Calculated properties

[SCAN+rVV10] magnesium cadmium mercury sulfide MgCd3Hg3S7 (P1), Ga-on-Hg substitution (Ga_Hg) (site 1 of 3), 1 in 6: computed widest gap near the Fermi level = 0.831 eV, computed gap between filled and empty levels = 0.000 eV
[r²SCAN+D3(BJ)-ATM] strontium zinc oxide Sr2Zn3O5 (Immm), neutral O vacancy defect (Vac_O) (site 2 of 3), 50-atom cell: computed widest gap near the Fermi level = 0.675 eV, computed gap between filled and empty levels = 0.675 eV
[DFT-HSE06] hafnium titanium sulfide HfTiS4, 2D sheet: computed widest gap near the Fermi level = 1.294 eV, computed gap between filled and empty levels = 1.294 eV
[HSEsol] cadmium zinc oxide CdZn3O4 (Pmn21), Mg-on-Cd substitution (Mg_Cd), 1 in 4: computed widest gap near the Fermi level = 2.181 eV, computed gap between filled and empty levels = 2.181 eV [experiment: CdZn3O4 (alloy, P63mc): band gap = 2.46 eV (film, near-band-edge luminescence)]